Simulation summary

Experimentally, NiWO4 (P2/c) has an ordered moment of 2.25 μB (for Ni, by neutron diffraction, on a single crystal). With DFT-PBE, we obtain for NiWO4 (space group P2/c, #13) a local spin moment on Ni of 1.50 Bohr magnetons. Measurements on NaNiO2 (C2/m) find an ordered moment of 1 μB (monoclinic Jahn-Teller distorted layered structure, powder, for Ni, neutron diffraction). With RPBE, we obtain for O'3-NaNiO2 a local spin moment on Ni of 0.72 Bohr magnetons.